Computed values

- In in I4/mmm, +1.2% uniaxial strain along [100]: DFT-LDA calculated band gap 0.00 eV; vs measured: unstrained In (I4/mmm): band gap = 0 eV (a metal, no gap)
- zinc-blende InP in F-43m, at 3 GPa: HSE06@PBE calculated band gap 1.59 eV; vs measured: InP (zincblende, F-43m) at ambient pressure: band gap = 1.34 eV (300 K, direct)